GeBi2Te4, sheet by DFT-PBE → ionisation energy 4.97 eV
epsilon-iron(III) oxide-hydroxide by r2SCAN+U → largest altermagnetic splitting between spin-up and spin-down bands 0.42 eV, mean altermagnetic band splitting 0.085 eV, E(lowest non-altermagnetic order) − E(lowest altermagnetic order) 39.0 meV per magnetic atom
K4HgP2 (R-3m) by an independent-particle absorption spectrum (r2SCAN+rVV10, shifted to HSE06's gap) → ε∞ (IPA) 5.19, polarization anisotropy of the absorption onset 0.10 eV, calculated energy of the absorption threshold above the fundamental gap 0.59 eV
Sr2CrReO6 (I4/m) by DFT (r2SCAN) → max. atomic moment 2.20 μB, magnetisation μ0M 0.10 T, absolute value of the spin polarization at EF 100 % [experimental value: saturation moment per atom = 0.086 μB (double perovskite, 4.2 K, at 5 T, 76.7% B-site order)]
Pd6Sb2As (P-62m) by DFT (r2SCAN) → formation enthalpy -0.39 eV/atom
CsNaCdTe2 (Cmme) by HSEsol → mean atomic volume 36.6 Å^3/atom
TiTa2Ru3 (P-3m1) by DFT-PBE → mean atomic volume 15.6 Å^3/atom
Zn4TeSe3 (P-43m) by vdW-DF-cx → formation enthalpy -0.53 eV/atom
half-Heusler lithium zinc phosphide by DFT-PBEsol → mean atomic volume 15.2 Å^3/atom [experimental value: volume = 16.08 Å³/atom (diffraction)]
Li2AgBiSe3 (Cc) by hybrid DFT (HSE06) → calculated band gap 1.76 eV
AgAlGeSe4 (I-4) by hybrid DFT (HSE06) → calculated lowest direct bandgap 2.60 eV
NaSrTi2VSiO10 (C2) by DFT (r2SCAN) → formation enthalpy -3.06 eV/atom